Crystal & Space group & Case & Functional & Remark & Result & experiment \\
\hline
trigonal Sc2O2Se & P-3m1 & - & DFT-HSE06 & - & computed Eg (direct) 2.92 eV & - \\
rhombohedral Sc4YAl2N7 & R3m & at 16 GPa & optB88-vdW & doubtful: the gap is so narrow that the bands may be crossed or inverted & computed smallest direct gap 0.930 eV & - \\
tetragonal HfSbTe & P4/nmm & - & DFT-r2SCAN & - & root mean square Fermi velocity 6.15 10⁵ m/s; ωp,mid/ωp,min 3.5 & - \\
GaAlP2 & P-4m2 & - & DFT-r2SCAN & - & electron effective mass m* 0.42 m_e & - \\
orthorhombic Ba2CaTi3O9 & Amm2 & - & DFT-HSE06 & - & computed Eg (direct) 4.12 eV & - \\
Rb2GaAlF6 & Fm-3m & - & a symmetry test for piezoelectricity & - & maximum energy harvesting figure of merit e31,f²/ε 0.0 GPa; hydrostatic piezoelectric strain constant 0.0 pC/N; max. piezoelectric shear coefficient d_shear 0.0 pC/N; largest squared coupling factor of the thickness-shear mode 0.0 % & - \\
TiWTaAl & F-43m & - & EAM (force field) & - & lowest q = 0 optical phonon frequency ν_opt (minus sign if imaginary) 127.7 cm^-1 & - \\
cuprite (cuprous oxide) & - & at 20 GPa & DFT-PBEsol & - & cell length a 4.070 Å; mass per unit volume 7.047 g cm⁻³; mean nearest-neighbour (NN) spacing 1.762 Å; shortest O–neighbor distance in the first coordination shell 1.762 Å; maximum first-shell bond length around oxygen 1.762 Å; dilatation ΔV/V -11.02 % & Cu2O (cubic, Pn-3m) at ambient pressure: density = 6 g/cm³ (298 K); Cu2O (cuprite, Pn-3m) at ambient pressure: a = 4.28 Å \\
tetragonal cobalt manganite & I4_1/a & - & r²SCAN+rVV10 & - & maximum atomic magnetic moment μ_max 3.29 μ_B; saturation magnetisation μ_0M_s 0.80 T; ferromagnetic stabilization energy relative to the lowest competing magnetic order -101 meV per magnetic atom & CoMn2O4 (spinel): saturation moment per atom = 0.014 μB (4 K) \\
trigonal MgZn5O6 & P31m & - & DFT-PBE & doubtful & low-frequency dielectric constant 9.5 & - \\
tetragonal strontium disulfide & I4/mcm & - & DFT-r2SCAN & - & volume 24.0 Å^3/atom & - \\
orthorhombic molybdenum trioxide & Pmc2_1 & - & r²SCAN+rVV10 & - & ΔHf -2.07 eV atom⁻¹ & MoO3 (orthorhombic MoO3 type, Pnma): formation enthalpy = -180.3 kcal/mol (298 K) \\
Be2NH & R-3m & - & DFT-PBE & - & computed Eg (direct) 4.50 eV & - \\
cubic cobalt & Fm-3m & - & DFT-r2SCAN & - & magnetic moment per atom 1.86 μB/atom & saturation moment per atom = 1.7 μB (fcc, bulk phase value) \\
Ta2O5 & Pmmn & (010) surface, 19.7 Å film & DFT-PBE & - & computed smallest direct gap 1.951 eV & bulk Ta2O5 (Amm2): band gap = 4.0 eV (powder, diffuse reflectance) \\
orthorhombic TiMoSi2 (100) & Pmn2_1 & film thickness 5.9 Å & DFT-r2SCAN & doubtful: it includes the strain energy of another functional's geometry & surface energy σ 1.99 J m⁻² & - \\